Simulation summary

r²SCAN run on VMn4Ga (C2/m) finished: bulk modulus = 90 GPa
r2SCAN+rVV10 run on LaFeC (#69) finished: bulk modulus = 72 GPa
r²SCAN run on SrO₂ (#1) finished: bulk modulus = 66 GPa
GGA-PBEsol run on MgTi₂Au₃ (#123) finished: bulk modulus = 115 GPa
r²SCAN run on RhPSe (Pca21) finished: bulk modulus = 155 GPa
r²SCAN run on CoSi₁₅N₃₂ (#148) finished: bulk modulus = 348 GPa
r²SCAN run on FeNiSi (#62) finished: bulk modulus = 173 GPa
r²SCAN run on Pd₁₂O₆BrCl₁₁ (#5) finished: bulk modulus = 55 GPa
SevenNet-l3i5 (machine-learned potential) run on MgCaZn₃Se₅ (#44) finished: bulk modulus = 48 GPa
r²SCAN run on TaNb₂Au₂ (#139) finished: bulk modulus = 194 GPa
r²SCAN run on TiNbSi₂Sb₂ (#99) finished: bulk modulus = 129 GPa
r2SCAN+rVV10 run on Ba₂CaIn₂As₄ (#12) finished: bulk modulus = 44 GPa
PET-OMAD-S (machine-learned potential) run on Y₃HfN₄ (#65) finished: bulk modulus = 211 GPa
r2SCAN+U run on CoCO3 (Cmcm) finished: bulk modulus = 119 GPa; vs measured: CoCO3 (calcite structure, R-3c): bulk modulus 125 GPa (powder, 300 K, high-pressure energy-dispersive XRD)
GGA-PBEsol run on K₅AuI₄ (#12) finished: bulk modulus = 12 GPa
MACE-MPA-0 (machine-learned potential) run on Sr₄Co₅Pd₃Sn₂Ge₆ (#42) finished: bulk modulus = 81 GPa